DFT results

Formula, Symmetry, Functional, Volume [Å³/atom], measured
LaCN2Cl, "P21/m, No. 11", PBEsol, 15.5, volume 15.92 Å³/atom (diffraction)